{"compound": "L12 YAl3", "observed": "YAl3 (P63/mmc): formation enthalpy -185.6 kJ/mol (Calvet calorimetry)", "method": "r²SCAN", "energy of formation [eV per atom]": -0.44}